Calculated properties

Crystal	Space group	Case	Method	Remark	Result	measured
La$_2$UN$_4$	Pbam	-	r2SCAN	-	5d orbital population per La atom (occupied states) 1.5; barycentre of the filled part of the La 5d band referenced to the valence band edge E$_v$ -2.14 eV; 4f orbital population per La atom (occupied states) 0.2; barycentre of the filled part of the La 4f band referenced to the valence band edge E$_v$ -1.53 eV; 6d orbital population per U atom (occupied states) 2.0; barycentre of the filled part of the U 6d band referenced to the valence band edge E$_v$ -2.64 eV	-
MnHfN2	P3m1	on the lattice of ZnHfN2	HSE06	-	lowest optical phonon frequency at Γ (imaginary shown as negative) 111.0 cm-1	-
SrAuZn$_2$Al	I4mm	-	r2SCAN	-	5d orbital population per Au atom (occupied states) 9.8; centre of gravity of the occupied Au 5d states with respect to the Fermi energy -4.93 eV; 3d orbital population per Zn atom (occupied states) 10; centre of gravity of the occupied Zn 3d states with respect to the Fermi energy -7.45 eV; 3p orbital population per Al atom (occupied states) 3.3; centre of gravity of the occupied Al 3p states with respect to the Fermi energy -2.40 eV	-
PbMnCl$_4$	I4$_1$/amd	-	r2SCAN+U+rVV10	-	convex hull distance ΔE$_{hull}$ 93 meV/atom; mass per unit volume 3.77 g/cm³; DFT+SOC formation energy -1.363 eV atom⁻¹	-
LiZr2(AsO4)3	R-3c	-	r2SCAN	has imaginary modes	high-frequency relative permittivity 3.08; refractive index 1.75; n$_{max}$ − n$_{min}$ 0.036; reflectance R (hν < E$_g$) 0.075; electronic polarizability 26.5 Å³ per formula unit; max. polar LO freq. 1035 cm-1	-
LiBi$_3$O$_4$Br$_2$	Amm2	-	r2SCAN	-	modulus of elasticity in shear 25.0 GPa; Young's modulus E 63.9 GPa; lateral contraction ratio ν 0.28; mass per unit volume 7.42 g/cm³; bulk modulus 41.7 GPa; A$_U$ 2.3	-
Mg3Ir2Si3	Pnma	-	r2SCAN	-	5d orbital population per Ir atom (occupied states) 8.3; centre of gravity of the occupied Ir 5d states with respect to the Fermi energy -3.92 eV; 3p orbital population per Si atom (occupied states) 3.2; centre of gravity of the occupied Si 3p states with respect to the Fermi energy -4.07 eV	-
ScRh$_2$Al	P4/mmm	-	r2SCAN	-	plasma energy ħω_p 3.03 eV; rms band velocity at the Fermi level 6.01 ×10⁵ m/s; ρ·λ 34.3 ×10⁻¹⁶ Ω m²; smallest principal plasma frequency 2.54 eV; largest intraband plasma frequency 3.83 eV; ρ$_{0λ}$ along the best axis 24.4 ×10⁻¹⁶ Ω m²	-
NaCuP$_2$O$_7$	Cc	-	r2SCAN with spin–orbit coupling	-	spin splitting ΔE$_{VB}$ 3 meV; spin splitting Δ$_{CB}$ 1 meV	-
Y$_2$PdPt$_9$	P4/mmm	-	r2SCAN	-	mean Bader charge on yttrium atoms 1.80 e; mean Bader charge on palladium atoms 0.17 e; mean Bader charge on platinum atoms -0.42 e	-
Zn2TeS	Cm	-	r2SCAN	-	Fröhlich polaron constant α of conduction electrons 0.384; conduction-band polaron binding energy 13 meV; conduction-band polaron mass 0.17 m_e; α$_h$ 0.739; polaronic binding energy of a hole 25 meV; polaronic hole mass 0.44 m_e	-
Mg$_8$Ir$_2$Sn	Immm	-	r2SCAN	-	unscreened Drude plasma energy 3.85 eV; lowest principal unscreened plasma frequency 3.12 eV; lowest bulk plasmon energy 13.34 eV; plasmonic figure of merit −ε′/ε″ at 633 nm 0.20; solar-weighted absorptance of an optically thick sample 37 %; light transmittance τ$_v$ of a 10 nm layer 24 %	-
AgMnCr$_4$S$_8$	F-43m	-	r2SCAN	-	single-axis rms displacement u$_{rms}$ (Ag, 0 K) 0.043 Å; single-axis rms displacement u$_{rms}$ (Mn, 0 K) 0.046 Å; single-axis rms displacement u$_{rms}$ (Cr, 0 K) 0.044 Å; single-axis rms displacement u$_{rms}$ (S, 0 K) 0.049 Å	-
C$_{12}$H$_{21}$NO$_2$	Cc	-	r2SCAN+rVV10 shifted to the HSE06 gap	-	n$_∞$ 1.61; high-frequency relative permittivity 2.59; index of refraction n for 589 nm light 1.62; optical anisotropy Δn in the long-wavelength limit 0.071; birefringence at a wavelength of 589 nm 0.074; reciprocal dispersive power 68	-
LaZn$_3$	Cmcm	-	r2SCAN	-	Fermi-level DOS projected onto La 5d orbitals (per eV per La atom) 1.59; Fermi-level DOS projected onto La 4f orbitals (per eV per La atom) 0.16; Fermi-level DOS projected onto Zn 3d orbitals (per eV per Zn atom) 0.012	-
orthorhombic NiSi(001)/4H SiC(11-20)	-	-	r2SCAN+rVV10 with HSE06 band edges	this method failed a lab check: a barrier's change between two metals on one substrate	Schottky barrier Φ$_n$ 1.49 eV; Schottky barrier Φ$_p$ 1.65 eV	-
Zr$_3$PbO(130) slab	Cmcm	terminated by Pb over 3 Zr	r2SCAN	-	surface formation energy 1.02 J/m²	-
AgSbS$_3$	C2/m	-	vdW-DF3-opt1	-	mean density of states in a window of roughly ±0.4 eV centred on E$_F$ 0.408 states/eV per atom	-
Fe7Ge4	Cmcm	-	r2SCAN	-	total magnetic moment per atom 1.14 μB per atom	-
vanadium disilicide	I4/mmm	-	r2SCAN	-	plasma energy ħω_p 4.98 eV; rms band velocity at the Fermi level 5.64 ×10⁵ m/s; ρ·λ 11.4 ×10⁻¹⁶ Ω m²; smallest principal plasma frequency 4.43 eV; largest intraband plasma frequency 5.23 eV; ρ$_{0λ}$ along the best axis 10.7 ×10⁻¹⁶ Ω m²	VSi2 (P6222): plasma energy = 2.75 eV (Drude fit to optical constants)
α-quartz SiO2	P3221	interstitial O next to interstitial O	PBE0	O_i–O_i(-3) is lower with its parts further apart; O_i–O_i(-3) may not be converged	(2-/3-) CTL above the VBM 7.46 eV	-
SiC	P3m1	B on Si's site, site 1b at 1/3 2/3 0.2, in the growth that favours it most	r2SCAN with HSE06 band edges	further charges may be stable	E$_{form}$ (E$_F$ at midgap) 1.61 eV	-
Cl₆IrNiTl	No. 149	-	r2SCAN+U+rVV10	-	average electron effective mass 7.20 m_e	-
ScNb2B6	P6/mmm	-	r2SCAN	-	calculated energy band gap 0.00 eV	-
CsHgAl2Cl8	R-3	-	r2SCAN+rVV10 shifted to the HSE06 gap	-	calculated onset energy in excess of the band gap E$_g$ 2.53 eV; threshold energy for direct absorption of 10 per micrometer 3.96 eV; α at 589 nm (direct transitions only) 0.00 per μm; ideal PCE at 0.5 μm absorber thickness (direct transitions only) 0.1 %	-
bismuth selenide	P2$_1$/m	-	WC	without LO-TO splitting	ω$_{max}$(Γ) 176 cm-1	Bi2Se3 (rhombohedral alpha, R-3m): highest zone-centre phonon = 172 cm⁻¹ (single crystal, Raman spectroscopy)
TlAgO$_2$	P6$_3$/mmc	-	r2SCAN+rVV10	-	mass per unit volume 8.91 g/cm³; E$_{compound}$ − E$_{competing}$ phases 4 meV/atom; energy of cohesion 3.39 eV atom⁻¹; D(E$_F$) 0.13 per eV per atom	-
La$_2$PTe	R3m	-	r2SCAN+rVV10	-	Fermi-level DOS projected onto La 5d orbitals (per eV per La atom) 1.14; Fermi-level DOS projected onto La 4f orbitals (per eV per La atom) 0.086; Fermi-level DOS projected onto P 3p orbitals (per eV per P atom) 0.055; Fermi-level DOS projected onto Te 5s orbitals (per eV per Te atom) 0.005; Fermi-level DOS projected onto Te 5p orbitals (per eV per Te atom) 0.072	-
Hf$_2$FePdCu$_2$Al$_2$	P-4m2	-	r2SCAN	-	ρλ figure of merit along the worst transport axis 14.9 ×10⁻¹⁶ Ω m²	-
half-Heusler TiRhSb	-	-	r2SCAN	-	elastic stiffness C11 230 GPa; elastic stiffness C12 118 GPa; elastic stiffness C44 66.3 GPa	-
Li2MgF4	Cmmm	-	AM05	-	calculated energy band gap 7.54 eV	-
C$_9$H$_{15}$N$_3$O	P-1	-	r2SCAN+rVV10	-	band gap pressure coefficient -92.1 meV/GPa; calculated change in band gap per unit volumetric strain 1.07 eV; calculated direct-gap volume deformation potential a$_V$ 0.73 eV; bulk modulus 11.7 GPa	-